- LiCaAlAs2 (P3m1): AFQMC on cohesion (against r2SCAN) change in cohesive energy on going from DFT to auxiliary-field QMC -0.04 eV/atom
- CoPt₃ (P6₃/mmc, #194): DFT-PBE max. atomic moment 2.04 Bohr magnetons, saturation magnetization 0.60 T, absolute spin polarisation at the Fermi level 42 %, E(lowest non-FM order) − E(FM) 50 meV per magnetic atom; vs experiment: CoPt3 (Pm-3m): ordered moment 1.64 μB (for Co, polarized neutron diffraction), saturation magnetisation 0.377 T